DFT results

Within r2SCAN+rVV10, monoclinic Pb4SeBr6 [No. 8] is found to have a change of the mean refractive index with pressure of 52.42 10⁻³ per GPa, a largest stress-optic coefficient of 94.49 per TPa, a largest acousto-optic figure of merit for longitudinal sound of 290.81 10⁻¹⁵ s³/kg and a largest Brillouin figure n⁷p²/ρv of 1357 10⁻⁹ m² s/kg.
Measurements on Tb2O3 (Ia-3) find a refractive index of 1.94 (ceramic). B-type Tb2O3 (gap: HSE06, wavelength: 589, thickness: 500) was studied in an independent-particle absorption spectrum (PBE, shifted to HSE06's gap) (remark: 4f levels left out), where its computed height of the onset of absorption above the band gap equals 0.25 eV, its spread of the onset of absorption between polarisations equals 0.24 eV, its absorption coefficient at 589 nm equals 0.00 per μm, its limiting solar efficiency of a film 500 nm thick equals 0.0 %, its refractive index at 589 nm equals 2.05 and its birefringence at 589 nm equals 0.043.
LiGaH4 [I-42m] was studied in DFT (PBEsol), where its volume equals 9.8 Å³/atom.
Experiment gives LiZnN (F-43m) a volume of 9.67 Å³/atom (diffraction). Within DFT (PBEsol), cubic LiZnN [No. 216] is found to have a volume of 9.5 Å³/atom.
Experiment gives BeP2O6 (P21/c) a volume of 11.51 Å³/atom (diffraction). tetragonal BeP2O6 [No. 142] was studied in a learned potential, on a structure that the potential relaxed and DFT didn't, where its volume by a learned potential, on a structure that it relaxed and DFT didn't equals 14.74 Å³ per atom, its formation energy by a learned potential, on a structure that it relaxed and DFT didn't equals -2.611 eV per atom and its energy above rivals by a learned potential, on a structure that it relaxed and DFT didn't equals 37 meV per atom.
Experimentally, CsF (Fm-3m) has a bulk modulus of 23.5 GPa (NaCl structure, 298 K, adiabatic). rock-salt CsF was studied in DFT (PBEsol), where its bulk modulus equals 26 GPa.
Within GW (G0W0 from r2SCAN), ZrTi2S6 [P-31m] (start: r²SCAN) is found to have a computed band gap of 1.09 eV.
Within r2SCAN meta-GGA, monoclinic Sr4HgS5 [No. 12] (spin polarisation off) is found to have a density of 4.27 g/cm³ and a cohesive energy of 4.24 eV/atom.
monoclinic K2CoO3 [No. 12] was studied in r2SCAN+rVV10, where its density equals 2.98 g/cm³, its energy above competing phases equals 35 meV/atom and its cohesive energy equals 4.06 eV/atom.
Within PBE+D3(BJ), monoclinic TaPtAs2Br2 [No. 6] (uniaxial [010] strain of +1%) is found to have a volume of 22.4 Å³/atom.
As measured, LiSn (ζ) has a formation enthalpy of -70.2 kJ/mol. cubic LiSn [No. 198] was studied in r2SCAN meta-GGA, where its energy of formation equals -0.23 eV/atom.
Within DFT (PBEsol), tetragonal ordered Ga0.25Al0.75N [No. 115] (uniaxial [001] strain of +3%) (remark: without LO-TO splitting) is found to have a top optical phonon of 818 cm-1.